Pd₂CuSn₂ intermetallic (P3̄m1), at the lattice parameters of Pd₂AgSn₂ / hybrid DFT (HSE06) / calculated band gap 0.00 eV
lead hafnium oxide PbHfO₃ (Pbam) / DFT (r2SCAN) / 2p-projected electron count per O site in the occupied bands 5.0 / occupied O 2p band center relative to the valence band maximum -2.38 eV
lanthanum titanium indium carbide LaTi₂InC (P4/mmm) / SCAN+rVV10 / ΔHf -0.31 eV atom⁻¹
V₄ZnGeC₂ (P6̄m2) / DFT (r2SCAN) / modulus of rigidity 113 GPa / Young's modulus E 280 GPa / Poisson coefficient 0.24 / calculated density 6.43 g/cm3 / bulk modulus 181 GPa / universal elastic anisotropy (AU) 0.08
F-43m ScPdSb(110) on F-43m ScPtSb(110) / r2SCAN+rVV10 with HSE06 band edges / hole barrier from ScPdSb into ScPtSb -0.05 eV / electron barrier from ScPtSb into ScPdSb -0.43 eV
Ga2SeTe2 (R-3m) / r2SCAN+rVV10 (remark: doubtful: it relaxed to a cell whose proportions differ from the given one's by over 8%; without LO-TO splitting) / highest optical phonon frequency at Γ 184 cm^-1
potassium iron oxide KFeO₂ (Pbca) / AM05 / calculated min. direct gap 1.57 eV
KSbS₂ (C2/c) / HSE06+D3 / calculated band gap 2.08 eV [experimental value: band gap = 1.67 eV (polycrystal, 300 K, database entry flagged as not calculated)]